DFT results

Within VASP (PBEsol), a solid solution of 50 mol% GaP in GaAs, Mg-doped at a level of 10^18.1 cm⁻³, grown under hydrogen (10^−2 bar, 1000 °C, anion share 0) and thermally annealed at 500 °C is found to have a log10 of the hole concentration in cm⁻³ of 18.02, a log₁₀ of the charge carried by compensating defects in e per cm³ of 14.25 and a dopant supersaturation of -0.359 eV.
Within GGA-PBE, B2 W₀.₅Mo₀.₅ (space group No. 221) is found to have a DOS near EF (about ±0.2 eV) of 0.514 states/eV per atom, an average Fermi velocity of 6.428 10⁵ m/s, an isotropically averaged Drude plasma energy of 7.637 eV and a product of resistivity and electron mean free path, averaged over directions of 6.979 10⁻¹⁶ Ω m².
Within GGA-PBE, face-centered cubic elemental silver ((001) plane strained biaxially by -0.75%) is found to have a DOS near EF (about ±0.2 eV) of 0.273 states/eV per atom, an average Fermi velocity of 13.96 10⁵ m/s, an isotropically averaged Drude plasma energy of 9.016 eV, a Drude ħω_p (ab-plane component) of 9.012 eV, a Drude plasma energy ħω_p along the c axis of 9.023 eV and a product of resistivity and electron mean free path, averaged over directions of 8.625 10⁻¹⁶ Ω m². Measurements on unstrained Ag (Fm-3m) find a plasma energy of 9.2 eV (Drude plasma energy), a plasma energy of 9.2 eV (Drude fit with constant interband permittivity) and a plasma energy of 9.01 eV (Drude fit by eye to infrared optical constants).
Na2Au2Si (space group Fdd2) was studied in r²SCAN, where its calculated density equals 6.93 g/cm³, its energy above the convex hull of competing phases equals -41 meV/atom, its cohesive energy equals 3.09 eV/atom and its N(EF) equals 0.02 per eV per atom.
Within MACE-MPA-0 (machine-learned potential), Fe₅Mn (space group No. 164) is found to have an average volume per atom of 11 A^3/atom.
Na2LiVH6 (space group P21/c) was studied in r²SCAN, where its average volume per atom equals 10 A^3/atom.
Within r²SCAN+rVV10, CuFeI4 (space group I222) is found to have an average volume per atom of 35 A^3/atom.
Within HSE, Li2CrO3 (space group Fddd) is found to have an E_form of -2.1 eV/atom.
Within r²SCAN, SmAg₄In (space group No. 186) is found to have a calculated density of 9.45 g/cm³ and a N(EF) of 0.10 per eV per atom.
Within DFT-LDA, B1 potassium chloride is found to have an average electron effective mass of 0.41 mₑ. As measured, it has an electron mass of 0.922 m_e (polaron mass, low temperature, cyclotron resonance).
Within HSE, KSnGeH (space group No. 156) is found to have a theoretical minimum direct band gap of 1.00 eV and a calculated density of 3.79 g/cm³.
Within PBE+D3, ordered Ga₀.₅Al₀.₅N (space group No. 156) ((112̄0) plane strained biaxially by +2%) is found to have an average electron effective mass of 0.22 mₑ.
AgHg₂SbF₆ (space group No. 148) was studied in r²SCAN+rVV10, where its minimum plasma energy over polarizations equals 0.16 eV, its flat-surface solar absorptance equals 50 %, its negative of the ratio of the real to the imaginary part of the permittivity at 633 nm equals 1.29 and its reflectance at 633 nm equals 51 %.
BaPt (space group No. 225) was studied in HSEsol, where its theoretical minimum direct band gap equals 0.23 eV, its calculated density equals 8.78 g/cm³ and its energy above the convex hull of competing phases equals 204 meV/atom.
Within GGA-PBEsol, B2 ScAg is found to have a ρ(300 K) of 22 uOhm cm.
Li₃Br₃(ClO₂)₂ (space group No. 5) was studied in r²SCAN+rVV10, where its wavenumber of the lowest optical phonon at the Γ point equals 40 cm^-1 and its maximum phonon frequency ω_max at Γ (with NAC) equals 855 cm^-1.
ordered Sr₀.₅Ca₀.₅Mg₂Sb₂ (space group No. 12) was studied in GGA-PBEsol (remark: doubtful), where its relative permittivity εr (electronic contribution, averaged over directions) equals 10.56 and its long-wavelength index of refraction (isotropic average) equals 3.249.
SnGe2SiO8 (space group Cmmm) (-1.5% uniaxial strain along [100], other dimensions held) was studied in rigid-ion Morse (force field), where its elastic strain energy equals 3.572 meV/atom and its uniaxial stress (tension positive) equals -8.016 GPa.
Within PET-OMAD-S (machine-learned potential), silicon carbide (space group No. 156) is found to have a direction-averaged lattice contribution to the thermal conductivity at 300 K of 303.0 W/m·K, a lattice thermal conductivity κ⊥ (normal to c) at 300 K of 344.6 W/m·K, a lattice thermal conductivity in the c direction at 300 K of 220.0 W/m·K and a direction-averaged lattice contribution to the thermal conductivity at 300 K with every element isotopically pure of 339.9 W/m·K. In the lab, SiC (4H, P63mc) shows a thermal conductivity of 345 W/(m K) (single crystal, along c, 300 K, semi-insulating). In the lab, SiC (6H, P63mc) shows a thermal conductivity of 4.9 W/(cm K) (298 K) and a thermal conductivity of 4.9 W/(cm K) (single crystal, in the basal plane, 300 K, n-type, N impurity 1e17 per cm3, longitudinal heat flow).
Within r²SCAN, a V_Ge× center in ordered Ge₀.₂₅Si₀.₇₅ (space group No. 148) (calculated in a cell of 32 atoms) is found to have a DOS near EF (about ±0.4 eV) of 0.179 states/eV per atom.
A 2D slab of carbon (space group No. 166) (layer count 1) was studied in DFT-LDA, where its cleavage energy Ecl equals 0.1 J/m2.
Rb₃GaTe₃ (space group No. 176) was studied in r²SCAN, where its E_form equals -1.0 eV/atom.
Heusler LiAg₂Sn was studied in PET-OMat-S (machine-learned potential), where its average volume per atom equals 19 A^3/atom. When LiAg2Sn (Fm-3m) is measured, the volume is 17.90 Å³/atom (293 K, diffraction).
Within r²SCAN, ScRh2Sn2 (space group P-3m1) is found to have a calculated density of 8.46 g/cm³, a cohesive energy of 5.04 eV/atom and a N(EF) of 0.30 per eV per atom.
NbSiAs (space group P4/nmm) (-2.4% biaxial strain in the (001) plane) was studied in DFT-LDA, where its DOS near EF (about ±0.2 eV) equals 0.186 states/eV per atom.
Within G0W0@HSE06, Ag₃Ni₂F₇ (space group No. 38) (start: HSE06) is found to have a QP energy gap Eg from HSE06-based G0W0 of 4.70 eV, a smallest direct QP gap between same-spin bands from one-shot GW on HSE06 of 4.76 eV, a spin splitting of the conduction band edge (HSE06+G0W0) of 0.00 eV and an energy separation between spin-up and spin-down valence band maxima from one-shot GW on HSE06 of 0.00 eV.
RuNiGe₂ (space group No. 123) was studied in PET-OMat-S (machine-learned potential), where its polycrystalline shear modulus in the Voigt-Reuss-Hill approximation equals 32.86 GPa, its polycrystalline Young's modulus (Hill) equals 92.39 GPa, its c11 equals 230.7 GPa, its c12 equals 117.2 GPa, its c13 equals 139.4 GPa and its c33 equals 218.8 GPa.
Rb₂AgCuF₆ (space group No. 225) was studied in HSE, where its theoretical bandgap equals 2.1 eV.
Within r²SCAN+rVV10, LiBeBr₃ (space group No. 15) is found to have a net magnetization of 0.0 μB per atom.
Within VASP (PBE), Hg-doped Al₉Ga₂₃In₄N₃₆ is found to have an Et − Ev of 0.4800 eV, an energy barrier for hole capture of 0.256 eV, a DLTS signal peak temperature Tp of 261 K and a luminescence photon energy of 2.62 eV.
K₂VBr₂F₄ (space group No. 139) was studied in r²SCAN, where its calculated density equals 3.02 g/cm³, its energy above the convex hull of competing phases equals -14 meV/atom and its cohesive energy equals 4.05 eV/atom.
Within r²SCAN+U, LiCoCrO3(PO4) (space group P1) (remark: the magnetic order is undecided) is found to have a net magnetization of 0.3 μB per atom.